Simulation summary

## triclinic GaMoO3 (#2)
r2SCAN results
energy of formation: -1.9 eV per atom

## monoclinic LiCo3MoO5 (#15)
r2SCAN+U results
largest atomic moment: 2.61 μB
magnetisation: 0.00 T
lead of parallel spins over the best other order: -66 meV per magnetic atom

## rhombohedral RbN3 (rubidium azide) (#166)
PBEsol results
bulk modulus: 16 GPa
observed: RbN3 (I4/mcm): bulk modulus 24 GPa

## tetragonal Cs2CoPdF6 (#123)
r2SCAN+U results
volume: 16 Å³ per atom

## orthorhombic HfGeTe4 (#31)
a calculation of effective masses (r2SCAN on HSE06+D3's structure, without spin-orbit coupling) results
mean hole mass: 0.52 mₑ
density-of-states mass of the electrons: 0.84 mₑ
electron mass in the lightest direction: 0.43 mₑ
electron mass in the heaviest direction: 0.65 mₑ
electrons' distance to the next band at their edge: 0.03 eV
density-of-states mass of the holes: 0.61 mₑ

## orthorhombic LaPd2Si (#62)
r2SCAN results
spin polarisation of the current, negative for the minority spin: 0.0 %
lowest plasma frequency of any direction: 1.60 eV
highest plasma frequency of any direction: 2.58 eV
resistivity times mean free path: 31.5 10⁻¹⁶ Ω m²
resistivity times mean free path, along the best axis: 25.2 10⁻¹⁶ Ω m²
resistivity times mean free path, along the worst axis: 62.2 10⁻¹⁶ Ω m²

## Sr2CdF6 (P-62m)
r2SCAN results
computed band gap: 5.9 eV

## naquite (iron monosilicide)
PBEsol results
lattice constant a: 4.406 Å
density: 6.518 g/cm³
mean distance to the nearest neighbour: 2.260 Å
observed: a = 4.495 Å (cubic B20, X-ray diffraction), density 6.09 g/cm³ (cubic)

## tetragonal NaVO2 (#141)
r2SCAN+U results
energy of formation: -2.3 eV per atom

## RuAgPt2 (P3m1)
r2SCAN results
lowest optical phonon at the zone centre (negative if imaginary): 38.03 cm⁻¹

## orthorhombic Li2FeAlO4 (#20)
r2SCAN+U results
largest atomic moment: 3.80 μB
magnetisation: 0.00 T
lead of parallel spins over the best other order: -4.7 meV per magnetic atom

## monoclinic Cd4SiS6 (#9)
r2SCAN+rVV10 results
volume: 23 Å³ per atom
observed: volume 22.78 Å³/atom (diffraction)

## cubic K2HfF6 (potassium hexafluorohafnate) (#225)
HSE06 results
volume: 18 Å³ per atom

## monoclinic SbBO3 (#9)
r2SCAN results
density: 3.94 g/cm³
energy above competing phases: 50 meV/atom
cohesive energy: 5.39 eV/atom

## trigonal Mg2Mn2AsCl5 (#164)
r2SCAN+U+rVV10 results
density: 3.10 g/cm³
energy above competing phases: -19 meV/atom

## AsAlNSb (R3m), on the lattice of InAlNSb
r2SCAN+SOC results
computed band gap: 0.0 eV

## rhombohedral LuHf4O3 (#166)
HSE06 results
density: 13.20 g/cm³

## orthorhombic Ca2CoO4 (#62)
HSE06 results
net moment: 0.0 μB per atom

## orthorhombic K3Sc3Zr2O10 (#63), compare: mixture
PBEsol results
volume in PBEsol: 15.31 Å³ per atom
formation energy in PBEsol: -3.087 eV per atom

## layered lithium niobite
HSE06 results
computed band gap: 2.4 eV

## cubic LiOsO3 (lithium osmate) (#204)
r2SCAN results
density: 8.12 g/cm³
energy above competing phases: 53 meV/atom
cohesive energy: 5.11 eV/atom

## B2 HoAu
r2SCAN results
density: 13.38 g/cm³
energy above competing phases: 36 meV/atom
states at Fermi level: 0.46 per eV per atom

## orthorhombic KBa4Zn2Al3Bi (#38)
r2SCAN results
volume: 33 Å³ per atom

## EuPtCd2Ge (I4mm)
r2SCAN results
energy of formation: -0.6 eV per atom

## hexagonal Y3Si5
r2SCAN results
bulk modulus: 79 GPa

## hexagonal PtCu (#194)
r2SCAN results
energy of formation: 0.3 eV per atom

## orthorhombic CsAgO2 (#63)
PBEsol results
density: 4.80 g/cm³

## orthorhombic CaPd2H2 (#44)
r2SCAN results
volume: 13 Å³ per atom

## zincblende zinc selenide (#216)
PBE results
volume: 24 Å³ per atom
observed: volume 22.76 Å³/atom (diffraction)

## Bi2Te3 (R-3m), sheet, 1 layer
PET-MAD-S 1.6+D3(BJ) (machine-learned potential) results
cleavage energy: 0.3 J/m²

## tetragonal CsPb2Ta3O10 (#123)
r2SCAN results
volume: 15 Å³ per atom

## delta′-NbN (P63/mmc), -2% biaxial strain in the (0001) plane
PBEsol results
lowest optical phonon at the zone centre (negative if imaginary): 194.8 cm⁻¹
resistivity from phonons at 300 K (in the basal plane): 15.87 μΩ cm
resistivity from phonons at 300 K (along c): 13.01 μΩ cm
electron-phonon coupling constant λ: 0.168
electrons' mean free path at 300 K: 17.08 nm
observed: unstrained NbN (Fm-3m): electron–phonon coupling constant 0.906 (by McMillan's formula); unstrained NbN (cubic, Fm-3m): resistivity 58 μΩ cm; unstrained NbN (fcc, Fm-3m): resistivity 78 μΩ cm